Calculated properties

Tl₂PbZrTe₄ (No. 15) by r2SCAN+rVV10 => main component V_zz of the EFG tensor at Tl -3.14 ×10²¹ V/m², asymmetry parameter of the electric field gradient at Tl 0.76, main component V_zz of the EFG tensor at Pb -5.05 ×10²¹ V/m², asymmetry parameter of the electric field gradient at Pb 0.24, main component V_zz of the EFG tensor at Zr -0.84 ×10²¹ V/m², asymmetry parameter of the electric field gradient at Zr 0.99
NaPuTe₂ (No. 166) by r2SCAN+rVV10 => calculated E_gap with SO coupling 0.00 eV
Ba₂As (No. 225), (110) surface plane, 13.6 Å film by r2SCAN+SOC => density of electronic states g(E) within roughly 0.2 eV on either side of the Fermi level 0.720 states/eV per atom
HfZrO₄ (No. 115) by MPB, on r2SCAN with the gap of HSE06 => short-wavelength limit of anomalous group-velocity dispersion in a waveguide 501 nm
ScMoB2 (Pmc21) by r2SCAN meta-GGA => plasma energy ħω_p 4.43 eV, rms electron group velocity at E_F 4.96 ×10⁵ m/s, interconnect figure of merit ρλ 12.8 ×10⁻¹⁶ Ω m², plasma frequency along the direction where it is lowest 2.28 eV, ħω_p (max) 6.66 eV, ρλ product along the best axis 5.69 ×10⁻¹⁶ Ω m²
MnVO₄ (No. 63) by HSE06 hybrid DFT => calculated smallest valence-to-conduction band separation at the same k-point 2.74 eV
MgPt₂Zn (No. 65) by r2SCAN meta-GGA => interband imaginary permittivity ε″ at 0.5 eV 11, interband imaginary permittivity ε″ at 0.75 eV 9.3, interband imaginary permittivity ε″ at 1 eV 11, interband imaginary permittivity ε″ at 1.25 eV 16, interband imaginary permittivity ε″ at 1.5 eV 19, interband imaginary permittivity ε″ at 2 eV 15
Sc3Zn4Ge2 (P-62m) by r2SCAN meta-GGA => unscreened Drude plasma energy 2.63 eV, smallest principal value of unscreened ħω_p 2.55 eV, lowest plasmon excitation energy 15.03 eV, solar absorptance of an opaque sample 48 %, daylight transmittance of a 10 nm film 17 %, energy width ΔE of the hyperbolic window 0.00 eV
AuAgIn (P4/nmm), (001) surface, 8.7 Å film by r2SCAN meta-GGA (remark: doubtful) => WF 4.55 eV
Zr₃FeGa₃Ge₂ (No. 189) by r2SCAN meta-GGA => E_form -0.53 eV per atom
La₂FeN₃ (No. 71) by r2SCAN + spin-orbit coupling => m_L(Fe) with spins along the c direction 0.044 μ_B
TeO₂(101) covered by GaSe(0001) (P6₃/mmc), fit 2 by r2SCAN+rVV10 with HSE06 band edges => valence band offset of GaSe with respect to TeO₂ 1.59 eV, conduction band offset of GaSe with respect to TeO₂ -0.745 eV
Y4AsSb2Se (Imma), Imma order with 46% unlike pairs by r2SCAN meta-GGA => volume 27.0 A^3/atom
Ti₂Cd (No. 12) by DFT (PBEsol) => volume 17.6 A^3/atom [experiment: Ti2Cd (I4/mmm): volume = 18.36 Å³/atom (diffraction)]
Cu₃TaS₄(100) with a KF(100) overlayer by r2SCAN+rVV10 => minimum interfacial distance 1.87 Å
Sc3AgO (Pm-3m) by r2SCAN meta-GGA => interband imaginary permittivity ε″ at 3 eV 7.4, interband imaginary permittivity ε″ at 5 eV 8.6
Mo3Ni (Cmmm) by DFT (PBEsol) => wavenumber of the lowest-lying optical phonon at the Brillouin zone centre (negative if imaginary) 64.88 1/cm, electron-phonon coupling strength λ 0.642, electronic mean free path at T = 300 K 5.364 nm
Fm-3m Al(110) on I-42d AgAlS2(101) by r2SCAN+rVV10 => minimum interfacial distance 2.29 Å, interface dipole -0.67 eV
GaNbO4 (F-43m) by r2SCAN+D3(BJ) => wavenumber of the lowest-lying optical phonon at the Brillouin zone centre (negative if imaginary) -30.13 1/cm, direction-averaged optical dielectric constant 2.350, directionally averaged long-wavelength refractive index 1.533, Δn (n_e − n_o) 0.000
Pd₅GeSi (No. 123) by r2SCAN meta-GGA => Si 3p electron count per atom (filled states) 2.8, occupied Si 3p band centre relative to E_F -4.23 eV
Rb₂KEuI₆ (No. 12) by HSE06 hybrid DFT => calculated smallest valence-to-conduction band separation at the same k-point 0.76 eV
C₆H₁₁N₂O₄P (No. 2) by r2SCAN+rVV10 => volume 8.9 A^3/atom
Cs₂V₄O₉ (No. 84), at 300 K by r2SCAN+U => median group speed of heat-carrying modes in the direction of best heat conduction 1.4 km/s, median lifetime of phonons carrying heat along the best-conducting direction 1.7 ps
CrB-type NbB, +1% biaxial strain in the (010) plane by rev-vdW-DF2 => density of electronic states g(E) within roughly 0.2 eV on either side of the Fermi level 0.242 states/eV per atom, ⟨v_F⟩ 5.686 10⁵ m/s
ZrB12 on BAs(001) by r2SCAN with HSE06 band edges (remark: this method failed its lab check) => Schottky barrier height for electrons 0.83 eV, Schottky barrier height for holes 0.94 eV
In₃AlSb₄ (No. 121), antimony-on-indium antisite defect, site 4d at 0 0.5 0.25 by r2SCAN+rVV10 with HSE06 band edges (remark: further charges may be stable) => emission linewidth at 300 K for electron capture by the +2 charge state 0.18 eV
C₁₅H₁₅F₃O (No. 4) by r2SCAN+rVV10 => volume 9.2 A^3/atom
Sc₅Rh₂Pt (No. 140) by r2SCAN meta-GGA => product of resistivity and electron mean free path along the least favourable axis 32.2 ×10⁻¹⁶ Ω m²
K2WBr6 (I4/m) by r2SCAN+U+rVV10 => calculated energy gap 1.51 eV
orthorhombic LaYO₃, hydrogen interstitial, in the growth that favours it most by r2SCAN with HSE06 band edges (remark: further charges may be stable) => defect formation energy with E_F halfway between the VBM and CBM 1.19 eV
Cr₂Ir₃Zn (No. 123) by r2SCAN meta-GGA (remark: metallic, and in good metals electrons carry most of the heat) => bulk modulus divided by modulus of rigidity 1.96, longitudinal sound velocity v_L 5.08 km/s, transverse sound velocity 2.80 km/s, mean sound velocity v_m 3.12 km/s, Θ_D 389 K, lower limit of lattice thermal conductivity 1.0 W m-1 K-1
KNa₂UBr₆ (No. 146) by r2SCAN+U shifted to the HSE06 gap => n_⊥c (λ = 589 nm) 1.78, n_c(589 nm) 1.77